First-principles data

| formula | space group | system | theory | remark | result | observed |
|---|---|---|---|---|---|---|
| CaLa2O2F4 | I4/mmm | - | a hybrid's calculation of manganese's light (HSE06 ΔSCF on r2SCAN+U's structure, scaled to measurement) | - | luminescence energy of divalent manganese 2.41 eV | - |
| iron iridium rhodium silicide Fe4IrRhSi2 | No. 115 | - | PBEsol+DMFT | - | largest long-lived d-shell local moment in the paramagnetic state 2.558 μB; maximum equal-time d-shell moment 2.761 μB | - |
| Mg2Ir2Zn3 | C2/m | - | r2SCAN meta-GGA | - | resistivity–mean free path product along the worst axis 24.7 ×10⁻¹⁶ Ω m² | - |
| WGe2 (tungsten digermanide) | No. 62 | - | r2SCAN meta-GGA | - | average linear coefficient of thermal expansion (CTE) at 1000 K 7.8 ppm/K; average linear coefficient of thermal expansion (CTE) at 1300 K 7.9 ppm/K | - |
| pyrochlore lanthanum zirconate | - | +2% isotropic strain within the (001) plane | DFT (PBEsol) | - | cell volume per atom 14.4 Å³/atom | unstrained La2Zr2O7 (Fd-3m): volume = 14.35 Å³/atom (diffraction) |
| barium lanthanum ruthenium oxide Ba2LaRuO6 | No. 148 | uniaxially strained by -2% along [11-20] | mTASK | not the ground state | largest local spin magnetic moment μ_spin 2.238 μB | unstrained Ba2LaRuO6 (P-1): ordered moment = 1.96 μB (powder, for Ru, neutron diffraction) |
| NiAs-type aluminum phosphide(0001) | - | top layer a half-occupied layer of P, then Al | r2SCAN meta-GGA | - | shift of the outer P atoms toward the vacuum, relative to the slab midplane 0.08 Å | - |
| Cmcm Fe3Al2Si4(010) on Pnma Co2Si(001) | - | - | r2SCAN+rVV10 | - | ideal work of separation 4.32 J m⁻²; shortest interfacial contact distance 2.26 Å; Φ(film) − Φ(substrate) -0.77 eV | - |
| cesium thallium actinium bromide CsTl2AcBr6 | No. 146 | - | r2SCAN+rVV10 | - | splitting of the top two valence bands 0.53 eV | - |
| gallium aluminum phosphide Ga7AlP8 | No. 216 | magnesium on the aluminum site | DD-RSH-CAM | - | acceptor ionization energy (0/1-) 0.07 eV; (0/1-) level's depth below the conduction band minimum 2.27 eV | - |
| In2SbAs | No. 123 | (1+1) SL | r2SCAN meta-GGA | - | cell volume per atom 25.7 Å³/atom | - |
| NbOF3 (niobium oxytrifluoride) | No. 63 | - | r2SCAN+rVV10 | - | Nb phonon band center 273 cm⁻¹; O phonon band center 433 cm⁻¹; F phonon band center 304 cm⁻¹ | - |
| Zr2GeSiTe2 | P-4m2 | - | r2SCAN+rVV10 | - | absorption cross section per unit volume of a small sphere in water from 400 to 700 nm 9.8 μm²/μm³; absorption cross section per unit volume of a small sphere in water from 700 to 1350 nm 7.9 μm²/μm³ | - |
| IrNi3Pt6Al2 | P3m1 | - | BEEF-vdW | - | E_f -0.24 eV per atom | - |
| InB3N4 | No. 38 | - | PET-OMat-S (machine-learned potential) | - | wavenumber of the lowest-lying optical phonon at the Brillouin zone centre (negative if imaginary) 68.23 cm⁻¹ | - |
| half-Heusler lithium zinc nitride | - | - | HSE06 hybrid DFT | - | calculated Eg 1.90 eV | band gap = 1.91 eV (at an unstated temperature) |